{"formula": "baddeleyite-type titania", "xc": "r2SCANh", "computed minimum direct band gap [eV]": 3.67, "crystal density [g/cm³]": 4.61, "energy relative to competing phases [meV per atom]": 47, "measured": "density = 4.72 g/cm³ (akaogiite); TiO2 (anatase, I41/amd): smallest direct gap = 3.98 eV (experiment quoted from earlier work)"}
{"formula": "hafnium germanate (HfGeO4)", "sg": "I41/a", "xc": "r2SCAN", "αV/3 at 300 K (r2SCAN, full QHA) [ppm/K]": 4.8, "absolute ratio of negative- to positive-Grüneisen mode contributions to thermal expansion at 300 K, calculated with r²SCAN [%]": 0.00}
{"formula": "AuAgCu2Pd", "sg": "C2/m", "xc": "r2SCAN", "E_f [eV/atom]": -0.04}
{"formula": "Au6AgPd", "sg": "Amm2", "xc": "r2SCAN", "remark": "metallic, and in good metals electrons carry most of the heat", "B/G": 4.90, "compressional wave velocity [km/s]": 3.36, "speed of sound (transverse waves) [km/s]": 1.35, "average speed of sound [km/s]": 1.53, "θD [K]": 176, "minimum lattice thermal conductivity κ_min [W/(m·K)]": 0.51}
{"formula": "IrPb2O4", "sg": "I4/mmm", "xc": "MACE-MPA-0 (machine-learned potential)", "E_f [eV/atom]": -0.96}
{"formula": "Mn4LaB4", "sg": "P2/c", "xc": "r2SCAN", "E_f [eV/atom]": -0.33}
{"formula": "MnK2S3", "sg": "Cmcm", "xc": "r2SCAN+rVV10", "potassium electric field gradient (Vzz) [×10²¹ V/m²]": 1.74, "K-site field-gradient asymmetry parameter": 0.71, "K quadrupolar coupling magnitude [MHz]": 2.53, "highest pure quadrupole resonance frequency of potassium [MHz]": 1.37, "manganese electric field gradient (Vzz) [×10²¹ V/m²]": -1.78}
{"formula": "AlGaSe5", "sg": "I-4", "xc": "r2SCAN+D3(BJ)-ATM", "wavenumber of the lowest-lying optical phonon at the Brillouin zone centre (negative if imaginary) [cm^-1]": 93.12, "mean electronic dielectric constant ε∞": 8.996, "static refractive index n(0) averaged over directions": 2.999, "optical birefringence (extraordinary minus ordinary)": -0.670}
{"formula": "hexagonal NiMnSi", "case": "double counting: fixed, bands: r2scan, kelvin: 600", "xc": "r2SCAN+DMFT at 600 K with a fixed double counting", "relative change in ρ at one-tenth of the assumed scattering rate [%]": 1, "DMFT power factor in the paramagnetic state at 600 K [μW/(cm K²)]": 0.6, "DMFT electronic thermal conductivity κe at 600 K [W/(m·K)]": 7.2}
{"formula": "ordered Zr2Ge0.5Si0.5(100) surface", "sg": "P4/mcc", "case": "Ge termination above Zr and, on the other side, Zr termination above Zr and Si", "xc": "r2SCAN", "average surface energy [J m-2]": 2.41, "average tensile surface stress (τ11 + τ22)/2 [N/m]": 2.1}
{"formula": "InRuCa2", "sg": "R-3m", "xc": "r2SCAN", "E_f [eV/atom]": -0.27}
{"formula": "In2Pd5Sc", "sg": "I4/mmm", "xc": "LDA", "remark": "doubtful: it includes the strain energy of another functional's geometry", "E_f [eV/atom]": -0.68}